Simulation summary

tetragonal BrF2ISr2 in P4mm by r2SCAN shifted to the HSE06 gap + SOC => direct absorption onset at α = 1 μm⁻¹ 5.66 eV, calculated absorption threshold measured from the band-gap energy 0.24 eV, direct absorption onset at α = 10 μm⁻¹ 6.27 eV, α_direct at λ = 589 nm 0.00 per μm, theoretical maximum power conversion efficiency of a 0.5 μm thick solar cell from direct absorption 0.0 %
rhombohedral B3Ba3CrO9 in R-3 by r2SCAN+U => spin splitting between the valence band edges 0.58 eV, absolute difference between majority- and minority-spin CBM energies 0.87 eV
monoclinic I8In3K in C2/m by r2SCAN+rVV10 => E_f -0.74 eV/atom
hexagonal BaIn2Sn2Sr in P63/mmc by r²SCAN => elastic stiffness constant C11 76.2 GPa, elastic stiffness constant C12 29.6 GPa, elastic stiffness constant C13 22.3 GPa, elastic stiffness constant C33 46.1 GPa, elastic stiffness constant C44 31.4 GPa
rhombohedral Sb(0001) deposited on cubic Nb3Ge(111) by r2SCAN+rVV10 => ideal work of separation 2.20 J/m2, shortest distance across the interface 2.89 Å, V_CPD 0.359 eV
SrCaTi2O6 in Cmcm by r²SCAN => shear elastic modulus 110 GPa, elastic modulus 276 GPa
D022 Ni3V in I4/mmm by r²SCAN => optical reflectivity R at 450 nm 73 %, optical reflectivity R at 550 nm 72 %, optical reflectivity R at 633 nm 68 %, optical reflectivity R at 650 nm 68 %
rhombohedral BiKSe2 in R-3m, on the r2SCAN+rVV10 structure by CAM-B3LYP => calculated band-gap energy 4.08 eV; vs observed: optical gap = 1.09 eV (at room temperature, by diffuse reflectance, on a powder)